Calculated properties

[r2SCAN meta-GGA] cubic RhAsTe in P213, no. 198: computed band gap = 0.71 eV
[r²SCAN+rVV10] BaMg2NiH8 in R-3m: density = 3.47 g/cm³, cohesive energy = 2.79 eV/atom
[DFT (PBEsol)] antifluorite Ir2P: phonon-limited resistivity at 300 K along the best direction, with spin-orbit coupling = 6.01 μΩ cm, ratio of the highest to the lowest resistivity by direction, with spin-orbit coupling = 1, phonon-limited resistivity at 77 K by Ziman's formula, with spin-orbit coupling = 0.93 μΩ cm, rise of the phonon-limited resistivity with temperature at 300 K, with spin-orbit coupling = 0.372 % per K, Drude lifetime of the electrons at 300 K, with spin-orbit coupling = 15.6 fs, plasma energy in PBEsol, with spin-orbit coupling = 7.22 eV
[r2SCAN meta-GGA] ZrTiO4 in I41/amd: computed Kane energy of the transition across the least direct gap = 0.00 eV
[VASP (PBEsol, Makov-Payne)] C center in Al40Ga8N48 at −1% lattice strain: (+/−) depth = 0.622 eV, optical ionisation energy = 2.22 eV
[DFT (PBEsol)] tetragonal LiBS2 in I-42d, no. 122: volume = 14.5 Å³/atom
[r²SCAN+U] LaFeMoO6 in P3: density = 5.33 g/cm³, energy above competing phases = 81 meV/atom
[r2SCAN meta-GGA] hexagonal SnIrTm in P-62m, no. 189: density = 13.00 g/cm³, energy above competing phases = -127 meV/atom, states at Fermi level = 0.59 per eV per atom
[DFT (PBEsol)] D022 Al3Nb (remark: without LO-TO splitting): top optical phonon = 359 cm-1
[r2SCAN meta-GGA] tetragonal LiKSiAs2 in I-4m2, no. 119: volume = 22.1 Å³/atom
[HSE06 hybrid DFT] tetragonal LaFrO2 in P4/nmm, no. 129: net moment = 0.00 μB/atom
[rev-vdW-DF2] monoclinic GeOF2 in Cc, no. 9: energy of formation = -2.07 eV/atom
[r2SCAN meta-GGA] trigonal CuAgSb2 in P-3m1, no. 164: resistivity times mean free path, ρλ (in the basal plane) = 10.36 10⁻¹⁶ Ω m²
[r2SCAN meta-GGA] MgAsN in Pnma: density = 3.88 g/cm³, energy above competing phases = 95 meV/atom, cohesive energy = 3.62 eV/atom
[PBEsol+D3(BJ)] trigonal CdBr2 in P-3m1, no. 164 (remark: doubtful: it includes the strain energy of another functional's geometry): energy of formation = -1.09 eV/atom; vs experiment: CdBr2 (R-3m): formation enthalpy = -316.2 kJ/mol (298 K)
[MACE-MPA-0+D3(BJ) (machine-learned potential)] zinc blende SnC in F-43m, no. 216, bismuth substitutional on tin, 1 in 16: substitution energy = 1.69 eV
[HSE06 hybrid DFT] orthorhombic GaAgTeS in Pmm2, no. 25: computed band gap = 0.22 eV
[r²SCAN+rVV10] orthorhombic Ba2OBr2 in Ibam, no. 72: density = 4.83 g/cm³, energy above competing phases = -29 meV/atom, cohesive energy = 4.80 eV/atom
[r2SCAN meta-GGA] tetragonal MnCaGe in P4/nmm, no. 129: largest atomic moment = 3.91 μB, magnetisation = 0.00 T; vs experiment: ordered moment = 3.34 μB (powder, for Mn, neutron diffraction)
[DFT (PBE)] trigonal AlGaAs2 in P3m1, no. 156: computed smallest direct gap = 0.692 eV
[PET-MAD-S 1.6 (machine-learned potential)] Hg2S in Pn-3m: volume = 34.4 Å³/atom
[r2SCAN meta-GGA] tetragonal AlMnAs2 in I-42d, no. 122: volume = 23.2 Å³/atom
[HSE06 hybrid DFT] monoclinic NbLi2NaO4 in Pc, no. 7: computed least direct gap = 6.59 eV, density = 3.17 g/cm³
[r2SCAN meta-GGA] tetragonal RuLi4H5 in I4/m, no. 87: net moment = 0.00 μB/atom